Crystal & Symmetry & experiment & Method & Remark & Result \\
\hline
NdAgPb & P6_3mc & - & HSE & - & thermoelectric power of the undoped crystal at room temperature with density-of-states scattering 22 uV/K; thermoelectric power of the undoped crystal at 600 K with density-of-states scattering 53 uV/K; thermoelectric power of the undoped crystal at 900 K with density-of-states scattering 54 uV/K \\
Na2CuSnCl6 & R3 & - & GGA-PBEsol & without LO-TO splitting & highest-frequency Γ mode without LO–TO splitting 236 cm^-1 \\
Y2Nb2GeSi & P4mm & - & r²SCAN & - & interband ε2 averaged over 800–2500 nm 18 \\
VCr & Imma & - & BLYP & - & calculated band-gap energy 0.00 eV \\
F-terminated diamond(111) contacted by dihafnium silicide & - & - & r²SCAN with HSE06 band edges & this method failed its lab check & n-type Schottky barrier height 0.27 eV; p-type Schottky barrier height 5.02 eV \\
Hf2RuGa2 & P4/mbm & - & r²SCAN & - & per-atom electron population of the occupied Ga(4p) states 2.4; occupied Ga 4p band center relative to the Fermi level -2.95 eV \\
La3S4 & I-43d & bulk modulus 71.3 GPa (experimental value quoted in Table 1) & PET-MAD, Reuss's bound at 300 K, on a structure that the potential relaxed and DFT didn't & - & bulk modulus 71 GPa \\
potassium chromite & Cmcm & - & PBEsol+DMFT & - & maximum dynamically screened moment of a d shell in the paramagnetic state 2.936 μB; max. instantaneous d moment 3.072 μB \\